Simulation summary

At the r2SCAN+rVV10 level, cubic BaWO₃ (Pm3̄m) shows an average volume per atom of 13.2 Å3/atom.
According to modified Tersoff (force field), hexagonal diamond silicon (-1.5% biaxial strain parallel to (101̄0)) has an average volume per atom of 19.6 Å3/atom. Measurements on unstrained Si (Fd-3m) find a volume of 20.02 Å³/atom (300 K, diffraction).